Computed values

| formula | symmetry | system | experiment | method | remark | result |
|---|---|---|---|---|---|---|
| SrGa2O4 | Ama2, orthorhombic | - | SrGa2O4 (P21/c): volume 14.42 Å³/atom (diffraction) | hybrid DFT (HSE06) | - | volume per atom 15 Å³ per atom |
| ordered Mg0.5Zn0.5S | I-42d, tetragonal | +3% axial strain in the [110] direction | - | DFT (r2SCAN) | - | volume per atom 21 Å³ per atom |
| AgSbTe2 | Cmmm | on the lattice of AuSbTe2 | unstrained AgSbTe2 (alloy, Fm-3m): longitudinal speed of sound 2.758 km/s (97% dense, ultrasonic pulse-echo), transverse speed of sound 1.629 km/s (97% dense, ultrasonic pulse-echo) | DFT (PBEsol) | - | electronic density of states near the Fermi level (within about 0.2 eV) 0.408 states/eV per atom; G_Hill 22.01 GPa; Young's modulus (Voigt–Reuss–Hill average) 59.72 GPa; νH 0.357; polycrystalline P-wave velocity 3.582 km/s; transverse acoustic velocity vT in polycrystalline form 1.690 km/s |
| FePt3 | I4/mmm, tetragonal | - | - | DFT (PBEsol) | - | minimum optical phonon frequency ω_min at the Γ point (imaginary modes negative) 103.2 cm⁻¹ |
| C8H12S2 | Cmce | - | - | r2SCAN+rVV10 | without LO-TO splitting | maximum zone-center phonon frequency (no LO-TO splitting) 3160 cm⁻¹ |
| TiVSnS6 | R3, rhombohedral | - | - | vdW-DF3-opt1 | - | theoretical electronic band gap 0.0 eV |
| Bi3(TeO6)(BO3) | P63 | - | - | r2SCAN with the gap of HSE06, with independent particles | - | maximum principal long-wavelength index of refraction 2.11; E0 (Wemple-DiDomenico model) 7.8 eV |
| Cu2CdSiS4 | Pmn21, orthorhombic | 2.5 GPa | Cu2CdSiS4 (Pmn21) at ambient pressure: volume 19.24 Å³/atom (diffraction) | hybrid DFT (HSE06) | - | volume per atom 19 Å³ per atom |